Computed values

- C₃₂H₂₈N₄NiO₈ [P1̄, triclinic]: r2SCAN+rVV10 C44 10.0 GPa, C55 4.9 GPa, C66 20.7 GPa, C14 -5.4 GPa, C15 -1.1 GPa, C16 2.4 GPa
- AsCu₃Te₄ [I4̄2m, tetragonal]: DFT-r2SCAN volume per atom 26.5 Å³ per atom
- WPt2Ni [I4/mmm], on the lattice of WRu2Ni: DFT (LDA) magnetic moment 0.00 μB/atom
- AgGaTi₂ [P4/mmm, tetragonal]: DFT-r2SCAN shortest Ti–Ga bond length 2.77 Å, shortest Ag–Ag distance 2.86 Å
- zirconium silicon sulfide (ZrSiS) [P4/nmm, tetragonal]: DFT-r2SCAN unscreened plasma energy of the conduction electrons 2.59 eV, minimum unscreened ħω_p over polarizations 1.07 eV, lowest plasmon excitation energy 19.93 eV, solar absorptance of an opaque sample 54 %, daylight transmittance of a 10 nm film 29 %, width of the hyperbolic frequency range 0.34 eV [experiment: plasma energy 3.17 eV (in the basal plane, 295 K, polarised reflectivity)]
- F₆InMnMo [P3̄1c, trigonal]: r2SCAN+U and HSE06 max. polar LO freq. 504 1/cm
- Sc2CuZn [P4/mmm]: DFT-r2SCAN real dielectric function ε_1(633 nm) -0.33, dielectric loss factor ε″ at 633 nm wavelength 11
- monoclinic hafnium dioxide, carbon–indium defect pair (CO–InHf): PBE0 (remark: the host may rearrange around C_O–In_Hf(+2)) metastable double donor level (+2/+1) above E_v 3.53 eV
- ClFrI₂K₂ [Cm, monoclinic]: DFT-HSE06 calculated band gap E_g 4.57 eV
- Ni₆TiZn₅ [P2/m, monoclinic]: DFT-r2SCAN unscreened plasma energy of the conduction electrons 3.67 eV, minimum unscreened ħω_p over polarizations 2.75 eV, lowest plasmon excitation energy 13.87 eV, localized surface plasmon resonance quality factor −ε_1/ε_2 at 633 nm 0.13, solar absorptance of an opaque sample 39 %, daylight transmittance of a 10 nm film 21 %
- HZO (HfZrO₄) [P4̄m2, tetragonal], hafnium self-interstitial (Hfᵢ), in the growth environment that most promotes this defect: r2SCAN with HSE06 band edges (remark: further charges may be stable) ΔE_f(q = +4) with the Fermi energy at the VBM -11.89 eV, ΔE_f(q = +2) with the Fermi energy at the VBM -4.57 eV
- Al₂Cu₂SeTe₃ [C2, monoclinic], nitrogen on the tellurium site (NTe), Wyck. 4c, x/a = 0.25, y/b = 0.74, z/c = 0.76: r2SCAN+rVV10 with HSE06 band edges acceptor level (0/-1) above E_v 0.06 eV, acceptor level (0/-1) below E_c 1.99 eV